First-principles data

Fm-3m BaF2(111) on C2/m As2Te3(001) was studied in r²SCAN+rVV10, where its ideal work of separation equals 0.249 J/m^2, its shortest interfacial contact distance equals 2.95 Å and its interface dipole potential step ΔV equals -0.256 eV.

Within r2SCAN, K₂Al(IO₃)₆ (R3̄) is found to have a density of states at the Fermi level with spin-orbit coupling of 0.28 per eV per atom.

C₁₁H₁₅N₃O₇ (P1̄) was studied in r²SCAN+rVV10, where its E_hull equals 352 meV/atom, its E_coh equals 4.60 eV per atom and its mass density equals 1.54 g cm⁻³.

Ho₄RhIn (F4̄3m) was studied in r2SCAN, where its Drude plasma frequency equals 1.21 eV, its rms Fermi velocity ⟨v_F²⟩^(1/2) equals 1.91 ×10⁵ m/s and its ρ·λ equals 69.3 ×10⁻¹⁶ Ω m².

InVF₄ (C2/c) was studied in r²SCAN+U, where its energy separation to the next valence band of the same spin equals 0.82 eV.

Within MACE-MPA-0 (machine-learned potential), a neutral Ni vacancy in SrMoNiP2 (I-4m2) (25-atom cell, from the pure elements) is found to have a defect formation enthalpy ΔH_f of 1.39 eV.

Within r²SCAN with HSE06 band edges, a vacancy on the terbium sublattice in Tb₂S₃ (Pnma) (site 4c at 0.19 0.25 0.5, in the growth that favours it most) (remark: further charges may be stable) is found to have a formation energy with the Fermi level at midgap of 2.04 eV.

ScHf₃N₄ (Pm3̄m) was studied in phonons alone in r²SCAN, at 300 K, where its electronic mean free path ℓ at T = 300 K calculated with r²SCAN equals 6.8 nm.

La₃SbN₂ (Pmmn) was studied in HSE06 with spin–orbit coupling, where its intrinsic electrical conductivity in the c direction divided by the relaxation time at 300 K equals 0.014 ×10¹⁸ per Ω m s, its intrinsic electrical conductivity in the c direction divided by the relaxation time at 600 K equals 0.39 ×10¹⁸ per Ω m s and its intrinsic electrical conductivity in the c direction divided by the relaxation time at 900 K equals 1.5 ×10¹⁸ per Ω m s.

Within r²SCAN+U, NiCrO₃ (P1̄) is found to have an E_hull of 41 meV/atom and a mass density of 5.50 g cm⁻³.

chalcopyrite CuGaSe₂ was studied in r2SCAN, where its stiffness matrix element C11 equals 96.5 GPa, its stiffness matrix element C12 equals 55.8 GPa, its stiffness matrix element C13 equals 56.6 GPa, its stiffness matrix element C33 equals 96.8 GPa, its stiffness matrix element C44 equals 44.1 GPa and its stiffness matrix element C66 equals 44.5 GPa.

Y₃Rh₂PdSn₃ (P6̄2m) was studied in r2SCAN, where its enthalpy of formation equals -0.95 eV per atom.

Within GW (G₀W₀@r²SCAN), AlPS₄ (P4̄2c) is found to have a calculated E_gap of 4.70 eV.

Within HSE06, Ti₃Sn (Pm3̄n) is found to have a lowest optical phonon frequency at Γ (imaginary shown as negative) of 79.86 cm-1.

A (213)-oriented surface of TbPS₄ (I4₁/acd) (top layer S (out of PS), then 2 S (out of Tb₂S₂), S, 2 S, 2 Tb (out of Tb₂S₂), P (out of PS) and P₃S₃) was studied in r2SCAN (remark: 4f levels left out), where its offset of occupied surface levels above the VB edge equals 0.18 eV and its directionally averaged tensile surface stress equals 0.0 N/m.

Cs₂BaTlSb₂ (Pmc2₁) was studied in r²SCAN+rVV10, where its cell volume per atom equals 40.7 Å³/atom.

Ti₀.₃₂Hf₀.₂₈Lu₀.₂₈Y₀.₁₂O₁.₈ glass was studied in r²SCAN+rVV10 (remark: a learned potential made the glass), where its ρ equals 7.264 g cm⁻³, its elastic modulus (E) equals 128 GPa, its average cation coordination number equals 6.13, its bond length averaged over all bonds equals 2.124 Å and its per-atom formation energy equals -3.65 eV per atom.

Within mBJ, InAl₅P₂Sb₄ (Cm) is found to have a hole effective mass (harmonic mean over directions) of 0.245 m0.

Na₃BaSr₂Bi₃ (Amm2) was studied in r²SCAN+rVV10, where its cell volume per atom equals 34.1 Å³/atom.

BaLaGa₄ (Immm) was studied in r2SCAN, where its cell volume per atom equals 26.2 Å³/atom.

LiOsCl₆ (P1̄) was studied in r2SCAN, where its cell volume per atom equals 22.8 Å³/atom.

DyPt₂Si (Pnma) was studied in r2SCAN, where its EFG tensor eigenvalue V_zz for Si equals 1.72 ×10²¹ V/m².

a trichromium silicide contact on silicon(100), with segregated Ge was studied in r2SCAN, where its interfacial energy equals 1.81 J/m^2.

Within PET-OMat-S (machine-learned potential), 10H-SiC (P3m1) is found to have a cell volume per atom of 10.5 Å³/atom. In the lab, SiC (P3m1) shows a volume of 10.34 Å³/atom (diffraction).

Within HSE06, Ba3SrNi2Sb2O12 (P-4m2) (on the lattice of Ba3SrNi2Bi2O12) is found to have a largest on-site spin moment of 1.464 Bohr magnetons.

Zn₂GaPN₄ (I4̄) (+2% biaxial strain in the (001) plane) was studied in HSE06, where its lowest optical phonon frequency at Γ (imaginary shown as negative) equals 175.9 cm-1.

Within HSE06, tin diffusing interstitially in bixbyite Sc₂O₃ (neutral charge state) is found to have an energy barrier for three-dimensional migration of 2.48 eV.

TiVCSi (P-3m1) was studied in PET-OMAD-S (machine-learned potential), where its lowest optical phonon frequency at Γ (imaginary shown as negative) equals 128.5 cm-1.

Within r2SCAN, CoTcO₃ (R3c) is found to have a cell volume per atom of 10.5 Å³/atom.

Within PBEsol, a (101̄0)-oriented surface of BaY₃Ru (P6₃/mmc) (20.2 Å film) is found to have a calculated E_gap of 0.00 eV.

Within r2SCAN, LaSeCl (Pnma) is found to have a lowest optical phonon frequency at Γ (imaginary shown as negative) of 59.63 cm-1, a directionally averaged lattice thermal conductivity κ_L at 300 K of 2.014 W/(m·K) and a Tr(κ_L)/3 at 300 K with zero isotopic mass variance of 2.031 W/(m·K).

Cd₂Ge₃O₈ (C2/m) (+2.4% uniaxial strain along [100]) was studied in RS-DDH, where its calculated E_gap equals 4.04 eV.